r2SCAN meta-GGA run on Na₈P₄V (space group Fd3̄m, cubic) finished: states at the Fermi level = 0.17 per eV per atom
SevenNet-0+D3(BJ) (machine-learned potential) run on Hf2GeS4Se2 (space group Cm), on the lattice of Hf2ZrS4Se2 (remark: without LO-TO splitting) finished: top optical phonon = 305 cm⁻¹
r2SCAN meta-GGA run on B₂HfMo (space group Amm2, orthorhombic) finished: elastic constant (C11) = 541 GPa, elastic constant (C12) = 150 GPa, elastic constant (C13) = 119 GPa, elastic constant (C22) = 485 GPa, elastic constant (C23) = 147 GPa, elastic constant (C33) = 455 GPa
rVV10 run on ClISn (space group Pnma, orthorhombic) finished: calculated band gap = 2.27 eV
r2SCAN+rVV10 run on I41md NbP(001) on R-3c Ti2O3(01-12) finished: shortest distance across = 2.13 Å
r2SCAN+U run on CaO₁₀V₄ (space group Pmm2, orthorhombic) finished: bulk over shear modulus = 1.71, longitudinal sound speed = 5.61 km/s, transverse sound speed = 3.22 km/s, mean sound speed = 3.57 km/s, Debye temperature = 453 K, minimum lattice thermal conductivity = 1.2 W/(m K)
r2SCAN with HSE06 band edges run on CuLa₃S₇Si (space group P6₃, hexagonal), Cu_La center finished: unpaired electrons (charge 0) = 0.00, unpaired electrons (charge -1) = 1, unpaired electrons (charge -2) = 0.00
vdW-DF2 run on AlF₄Ga₂InO₄ (space group Amm2, orthorhombic) (remark: doubtful) finished: hole mass (harmonic mean over directions) = 3.423 m_e
DFT (PBEsol) run on As₂NNi₂Sr₂ (space group C2/m, monoclinic), Sn_As center, 1/8 substitution finished: density of states within about 0.4 eV of the Fermi level = 0.592 states/eV per atom
HSE06+D3 run on ordered In₀.₅Ga₀.₅Se (space group Pmma, orthorhombic), 2D sheet, 2L finished: surface ionization energy = 6.09 eV
r2SCAN meta-GGA run on Ru₄Ti₅V (space group P4/mmm, tetragonal) finished: elastic constant (C11) = 375 GPa, elastic constant (C12) = 93.3 GPa, elastic constant (C13) = 111 GPa, elastic constant (C33) = 369 GPa, elastic constant (C44) = 88.8 GPa, elastic constant (C66) = 86.4 GPa
r2SCAN meta-GGA run on AlMn₃V₂ (space group P3̄m1, trigonal) finished: energy of formation = -0.33 eV per atom
r2SCAN meta-GGA run on plumbic oxide (PbO₂) (space group Pbca, orthorhombic) finished: volume = 14.7 Å³ per atom [lab value: PbO2 (P42/mnm): volume = 13.88 Å³/atom (diffraction)]
r2SCAN meta-GGA run on CuIn(0001) (space group P6/mmm, hexagonal), half a layer of In termination above Cu₃In finished: tensile surface stress averaged over directions = 2.0 N/m
r2SCAN meta-GGA run on CsAlSiO4 (space group Pna21), at 300 K finished: median speed (heat carriers along the worst direction) = 1.6 km/s
r2SCAN+U run on B₂H₂Mn₄O₁₈Si₄Sn (space group P1̄, triclinic) finished: elastic constant (C11) = 268 GPa, elastic constant (C12) = 75.5 GPa, elastic constant (C13) = 75.9 GPa, elastic constant (C22) = 175 GPa, elastic constant (C23) = 85.8 GPa, elastic constant (C33) = 171 GPa